HSE06+D3 gives tetragonal ordered AgGa₀.₅Al₀.₅Te₂ (No. 82) a calculated band gap of 1.81 eV.
DFT (r2SCAN) predicts that tetragonal CrMnGa intermetallic (No. 107) has a density of states at the Fermi energy of 0.55 per eV per atom.
r2SCAN+rVV10 shifted to the HSE06 gap gives CsKLiI3 (Cmcm) an optical absorption edge at 1 μm⁻¹ (direct transitions only) of 5.06 eV, a calculated energy difference ΔE (absorption onset minus band gap) of 0.08 eV, an optical absorption edge at 10 μm⁻¹ (direct transitions only) of 5.88 eV, an α at 589 nm (direct transitions only) of 0.00 per μm and an ideal solar cell efficiency for a 0.5 μm thick absorber with direct absorption only of 0.0 %.
DFT (r2SCAN) predicts that Sn-119 Moessbauer spectrometry of orthorhombic AgScSnSe₃ (silver scandium tin selenide) (No. 63) has an isomeric shift of Sn referred to CaSnO₃ or SnO₂ of 3.09 mm/s, a Sn quadrupole splitting of 1.06 mm/s, an electric field gradient Vzz at Sn of -11.6 ×10²¹ V/m² and an asymmetry parameter η of the Sn EFG tensor of 0.82.
DFT (PBEsol) gives tetragonal Zr₃Au₂In intermetallic (No. 123) a wavenumber of the lowest-lying optical phonon at the Brillouin zone centre (negative if imaginary) of 60.89 1/cm, a basal-plane ρe-ph at room temperature of 25.16 μΩ-cm, a phonon-limited electrical resistivity ρc at room temperature of 36.11 μΩ-cm, a λe-ph of 0.583 and a 300 K electron mean free path of 4.313 nm.
r2SCAN shifted to the HSE06 gap gives orthorhombic Rb₂ZnH₄ (rubidium zinc hydride) (No. 62) a static index of refraction (electronic only) of 1.70, an electronic dielectric constant of 2.89, a RI at 589 nm of 1.74, a static electronic birefringence of 0.002, a double refraction for 589 nm light of 0.003 and an Abbe no. of 25.
r2SCAN+rVV10 shifted to the HSE06 gap gives triclinic TlInP₂Se₆ (No. 2) a n(589 nm) at 22° from the b axis of 2.83, a n (λ = 589 nm, E at 8° to a) of 3.19 and a n at 589 nm along the indicatrix axis 29° from the crystallographic c axis of 3.33.
r2SCAN+rVV10 predicts that the (10-11) surface of La8IrSe4S3 (R-3m) (ending in La (out of 4 La) over SeS2 (out of Se2S2) and 4 La) has an E_vac − EF of 1.88 eV.
DFT (PBEsol) predicts that Mg2SiGeO6 (C2/m) has a bulk modulus of 194 GPa.
DFT (r2SCAN) predicts that orthorhombic La₄InGe₃ (lanthanum indium germanide) (No. 25) has a spin polarization at EF of 6 %.
r2SCAN+U gives the (101̄) surface plane of monoclinic CaCo₃(P₂O₇)₂ (No. 14) (outermost layer a half layer of O, subsurface Co, O (out of PO), O, P (out of PO), a half layer of O and O) an occupied surface-state energy relative to the VBM of 0.24 eV, an energy of the lowest unoccupied surface state below the CBM of 0.13 eV and an average surface stress (fxx + fyy)/2 (positive in tension) of 0.5 N/m.
DFT (r2SCAN) gives InAl6N7 (R3m) a ΔEf of -1.33 eV/atom.
DFT (r2SCAN) predicts that monoclinic Eu₃(SeO₃)₂Cl₂ (No. 5) has a splitting between the top valence band and the next same-spin band of 0.00 eV.
r2SCAN+rVV10 gives triclinic Sm(NO₃)₃·6H₂O (No. 2) a stiffness matrix element C11 of 29.9 GPa, a stiffness matrix element C12 of 19.5 GPa, a stiffness matrix element C13 of 15.2 GPa, a stiffness matrix element C22 of 33.2 GPa, a stiffness matrix element C23 of 22.2 GPa and a stiffness matrix element C33 of 39.0 GPa.
DFT (r2SCAN) gives the (0001) surface plane of rhombohedral copper(I) hexafluoroarsenate (No. 148) (remark: may be polar) a surface energy γ of 0.19 J m⁻².
HSE06+SOC gives holes in LiMgN (Pnma) a S (600 K, doping 1e+18 cm⁻³) of 790 uV/K, a S (600 K, doping 1e+19 cm⁻³) of 592 uV/K, a S (600 K, doping 1e+20 cm⁻³) of 395 uV/K and a S (600 K, doping 1e+21 cm⁻³) of 210 uV/K.
r2SCAN+rVV10 shifted to the HSE06 gap predicts that tetragonal Cs₅AgBr₄ (cesium silver bromide) (No. 139) has a calculated energy difference ΔE (absorption onset minus band gap) of 0.00 eV, an optical absorption edge at 10 μm⁻¹ (direct transitions only) of 2.97 eV, an α at 589 nm (direct transitions only) of 6.6 per μm and an ideal solar cell efficiency for a 0.5 μm thick absorber with direct absorption only of 24.2 %.
hybrid DFT (HSE06) predicts that hexagonal Te₂Se (No. 186) has a calculated lowest direct bandgap of 0.85 eV.
r2SCAN+SOC gives trigonal ZrCu₂P₂ (zirconium copper phosphide) (No. 164) (remark: The undoped crystal's own electrons and holes change the coefficient by 10 μV/K or more up to 10²¹ per cm³ at 300 K, up to 10²¹ at 600 K and up to 10²¹ at 900 K, and the second set's often at heavier doping and lower temperature too. Those values, of which some even have their sign reversed, hang on the overlap, and on giving electrons and holes the same relaxation time. r2SCAN can close a real gap. HSE06 gives these bands no gap) an intrinsic Seebeck coefficient at room temperature of -2 uV/K, an intrinsic Seebeck coefficient at 600 K of -3 uV/K and an intrinsic Seebeck coefficient at 900 K of -3 uV/K.
DFT (r2SCAN) predicts that monoclinic Y₂W₂O₉ (yttrium tungsten oxide) (No. 14) has a hole effective mass at 20° from the c axis of 1.7 m_e, a valence-band hole effective mass at an angle of 20° to the reciprocal axis a* of 6.9 m_e and a b-axis hole effective mass of 27 m_e.
hybrid DFT (HSE06) gives monoclinic ordered Sc₂Te₀.₅Se₀.₅ (No. 11) a calculated band gap of 0.00 eV.
DFT (r2SCAN) predicts that monoclinic ordered Sc₀.₅Al₀.₂₅Ga₀.₂₅N (No. 12) has a wavenumber of the lowest-lying optical phonon at the Brillouin zone centre (negative if imaginary) of 148.2 1/cm, a mean electronic dielectric constant ε∞ of 7.547 and a zero-frequency electronic refractive index (directional average) of 2.747.
r2SCAN+rVV10 gives Br substituting for O (site 4 of 5) in LiHFeAsO5 (P-1) (1 in 20) (remark: not the ground state) a total magnetic moment per cell of 19 μ_B and a maximum spin magnetic moment on a single atom of 4.062 μ_B.
r2SCAN with HSE06 band edges predicts that the Sn_Sr defect in Ruddlesden-Popper strontium orthostannate (No. 139) (remark: further charges may be stable) has a spectral width of the emission at room temperature (h⁺ capture, initial q = +1) of 0.69 eV.
DFT (r2SCAN) gives HoPt2Si (Pnma) a holmium 5d density of states at the Fermi energy per eV per holmium atom of 0.46, a platinum 5d density of states at the Fermi energy per eV per platinum atom of 0.16 and a silicon 3p density of states at the Fermi energy per eV per silicon atom of 0.26.
r2SCAN with HSE06 band edges gives the N_S defect in orthorhombic gallium(III) sulfide (No. 44) (site 4d at 0 0.33 0.24, in the growth that favours it most) (remark: further charges may be stable) a formation energy (charge 0, Fermi level at VBM) of 1.99 eV and a formation energy (charge -1, Fermi level at VBM) of 2.64 eV.
DFT (r2SCAN) gives orthorhombic CoNiB (cobalt nickel boride) (No. 43) a ΔEf of -0.12 eV/atom.
r2SCAN+SOC predicts that tetragonal germanium monosulfide (No. 129) (remark: The undoped crystal's own electrons and holes change the coefficient by 10 μV/K or more up to 10¹⁸ per cm³ at 900 K, and the second set's often at heavier doping and lower temperature too. Those values hang on the gap, and on giving electrons and holes the same relaxation time. r2SCAN usually makes a gap too narrow. HSE06 gives these bands a gap of 1.13 eV) has an intrinsic conductivity normalised by the relaxation time τ at 600 K of 0.0042 ×10¹⁸ per Ω m s and an intrinsic conductivity normalised by the relaxation time τ at 900 K of 0.15 ×10¹⁸ per Ω m s.
DFT (r2SCAN) predicts that rhombohedral Zr₃Re₅Co intermetallic (No. 148) has a largest atomic magnetic moment of 1.62 μ_B, a μ_0M_s of 0.00 T, an absolute spin polarisation at the Fermi level of 0.00 % and an energy by which FM order is favored over the best competing order of -26 meV per magnetic atom.
r2SCAN with HSE06 band edges predicts that the Ta_Hf defect in rutile hafnia has a (2-/3-) thermodynamic transition level above the valence band edge of 5.21 eV and a (2-/3-) thermodynamic transition level below the conduction band edge of 0.42 eV.
r2SCAN+rVV10 gives Cr2TiSe6 (C2/m) a volume dependence of the magnetic moment, ∂ln m/∂ln V of 0.37 and an inverse volume compressibility of 36.8 GPa.
DFT (r2SCAN) gives wurtzite BeO (P63mc) an isotropic shear modulus of 165 GPa, an orientation-averaged Young's modulus of 396 GPa, a polycrystalline Poisson's ratio ν of 0.200, an elastic tensor component C11 of 455 GPa, an elastic tensor component C12 of 120 GPa and an elastic tensor component C13 of 85.2 GPa. Measurements on it find a shear modulus of 167 GPa (wurtzite), a Young's modulus of 345 GPa (ceramic, 99.5% pure), a Poisson's ratio of 0.26 (ceramic), a C11 of 460.6 GPa (single crystal, 300 K), a C12 of 127 GPa (bromellite) and a C13 of 88.48 GPa (hexagonal, single crystal, 298 K).